Compound  Symmetry  Case  Method  Remark  Computed energy gap [eV]  lab value
TcLi₂O₃  C2/c  -  HSE06  -  3.06  -
RuMnCa₂O₆  P2₁/c  -  HSE06  -  0.00  -
Na(CH4ON2)Cl·H2O  C2  -  HSE06  -  6.57  -
Mo₂TaS₃Se₃  Cm  nanosheet, 2-layer  LDA  -  0.00  -
Ni6Ge2Sb  P-62m  -  r²SCAN  -  0.00  -
Y6NiSi2S14  P3  -  HSE06  -  2.90  -
InPSe₃S  P1  -  HSE06  -  2.55  -
Hf4TiC5  I4/m  -  HSE06  -  0.00  -
Nb₃KO₈  Pmmn  -  r²SCAN  -  3.10  Nb3KO8 (Cmcm): band gap 3.7 eV (powder)
TbPm₂K₃Te₆  C2/m  -  HSE06  4f levels left out  1.87  -
Nb₉AsO₂₅  P4/n  under uniaxial strain of -3% in the [110] direction  r2SCAN+rVV10  -  2.72  -
Li₄H₂O₂BrCl  Pm  -  r2SCAN+D3(BJ)-ATM  -  4.62  -